Computed values

We ran DFT-r2SCAN on RuPtAg (P4/nmm) and found that its resistivity–mean free path product along the worst axis is 19.1 ×10⁻¹⁶ Ω m².
When MnInF5 (Immm) is calculated with r2SCAN+U, the mean combined spin moment of each Mn atom and the polarization it induces is 5 μ_B.
When orthorhombic Ag3NbSe2Te2 (#35) is calculated with DFT-r2SCAN, the hole effective mass (harmonic mean over directions) is 0.511 m0.
We ran HSE06+D3 on CsCl-type cesium auride (#221) and found that its theoretical Eg is 1.05 eV. Experimentally, it has an optical gap of 2.6 eV (optical absorption).
We ran r2SCAN + SOC on holes in TlH2PO3 (Pna21) and found that its thermopower S with 1e+18 carriers/cm³ at 600 K is 727 uV/K, its thermopower S with 1e+19 carriers/cm³ at 600 K is 529 uV/K, its thermopower S with 1e+20 carriers/cm³ at 600 K is 330 uV/K and its thermopower S with 1e+21 carriers/cm³ at 600 K is 134 uV/K.
When trigonal Zr6N (#162) (under uniaxial strain of +1% in the [11-20] direction) is calculated with DFT-PBEsol, the volume per atom is 20.0 Å³ per atom.
When the point defect Ni_Zn in tetragonal AgZn2AlS4 (#121) (Δμ at the growth limit of lowest defect ΔHf) is calculated with r2SCAN with HSE06 band edges, the formation energy for EF in the middle of the band gap is 0.36 eV.
When the (11-1) facet of monoclinic hafnium molybdate (#15) (2 O termination above O, from the bulk band edges) is calculated with DFT-HSE06, the surface ionisation energy is 9.41 eV.